First-principles data

Compound & Symmetry & Functional & Bulk modulus [GPa] & lab value \\
\hline
Pb4SiS6 & Cc, monoclinic & r2SCAN+rVV10 & 28 & - \\
CsLiTe & P-6m2, hexagonal & PET-OMAD-S (machine-learned potential) & 18 & - \\
VWMo2 & Fm-3m, cubic & r2SCAN & 268 & - \\
Mg2In3CrS8 & R-3m, rhombohedral & r2SCAN & 75 & - \\
Mg3Pt2Ga & Fd-3m, cubic & r2SCAN & 106 & - \\
ThCr2Si2-type BaRu2As2 & I4/mmm, tetragonal & r2SCAN & 85 & - \\
cristobalite-type boron arsenate & - & r2SCAN & 58 & bulk modulus = 49 GPa (powder, high-pressure X-ray diffraction) \\
ZrTi15O32 & I-4m2, tetragonal & r2SCAN & 197 & - \\